DFT results

According to PET-MAD-S 1.6 (machine-learned potential), CoCN$_{2}$ (space group P6$_{3}$/mmc) has a shear modulus (VRH average) of 88.73 GPa, a VRH-averaged elastic modulus E of 226.6 GPa, an elastic stiffness constant C$_{11}$ of 228.6 GPa, an elastic stiffness constant C$_{12}$ of 79.00 GPa, an elastic stiffness constant C$_{13}$ of 117.5 GPa and an elastic stiffness constant C$_{33}$ of 602.5 GPa. According to v2-sregTM, barium ruthenium iron oxide (Ba$_{2}$RuFeO$_{6}$) (space group Fm$\bar{3}$m) (-0.75% axial strain in the [111] direction) has an electronic DOS in a window of about ±0.2 eV centered on the Fermi energy of 0.504 states/eV per atom, a spin polarization ratio near the Fermi energy of 68.57 % and a highest spin magnetic moment among all atomic sites of 3.904 μB. At the HSE06 level, C$_{10}$H$_{20}$CuN$_{2}$O$_{6}$ (space group P2$_{1}$/c) shows a computed smallest valence-to-conduction band separation at the same k-point of 4.42 eV. According to r²SCAN, BeSe (space group P42/mnm) has a V/N of 18.0 Å³/atom. At the r2SCAN+rVV10 level, Tl$_{4}$TeSe$_{2}$ (space group Cmcm) shows a per-atom electron population of the occupied Tl(6s) states of 1.7, a centroid of the occupied Tl 6s PDOS (E$_{F}$ = 0) of -5.28 eV, a per-atom electron population of the occupied Tl(6p) states of 1.2, a per-atom electron population of the occupied Te(5s) states of 1.7, a centroid of the occupied Te 5s PDOS (E$_{F}$ = 0) of -11.06 eV and a per-atom electron population of the occupied Te(5p) states of 4.2. According to r²SCAN, intermetallic Y$_{3}$Pd$_{2}$Al$_{4}$ (space group C2/m) has an Y 4d projected DOS at the Fermi level (states/eV per Y atom) of 0.51, a Pd 4d projected DOS at the Fermi level (states/eV per Pd atom) of 0.12 and an Al 3p projected DOS at the Fermi level (states/eV per Al atom) of 0.30. At the r2SCAN+rVV10 level, C$_{18}$H$_{15}$IO$_{2}$S (space group P2$_{1}$) shows a size of the I NMR quadrupolar coupling C$_{Q}$ of 1777 MHz and a highest pure quadrupole resonance frequency of iodine of 532 MHz. According to r2SCAN+rVV10, Dy$_{4}$BIBr$_{4}$ (space group C2/m) has a Drude plasma frequency of 2.16 eV, a root-mean-square Fermi velocity of 3.63 ×10⁵ m/s, a λ × ρ$_{0}$ of 41.5 ×10⁻¹⁶ Ω m², a minimum plasma frequency of 0.85 eV, a Drude plasma energy (maximum over directions) of 3.44 eV and a resistivity–mean free path product along the best axis of 17.5 ×10⁻¹⁶ Ω m². According to rSCAN, intermetallic CuAl (space group Pm$\bar{3}$m) (+2.4% (001) biaxial strain) has a V/N of 12.9 Å³/atom. As measured, unstrained CuAl (C2/m) has a volume of 14.03 Å³/atom (diffraction). At the r2SCAN+rVV10 with HSE06 band edges level, As on Al's site in K3AlAs2 (space group P-1) (site 2i at 0.43 0.28 0.08, in the growth that favours it most) (remark: further charges may be stable) shows a ΔE$_{f}$(q = 0) with the Fermi energy at the VBM of 0.47 eV, a ΔE$_{f}$(q = -1) with the Fermi energy at the VBM of 1.62 eV and a ΔE$_{f}$(q = -2) with the Fermi energy at the VBM of 2.64 eV. According to r²SCAN, K2TlNpO5 (space group Immm) has an effective mass of holes in the b direction of 0.71 m_0 and a hole effective mass along the a axis of 1.4 m_0. At the r²SCAN level, intermetallic CuAu$_{6}$Ga$_{2}$ (space group C2/m) shows a per-atom electron population of the occupied Ga(4p) states of 2.4 and a centroid of the occupied Ga 4p PDOS (E$_{F}$ = 0) of -4.52 eV.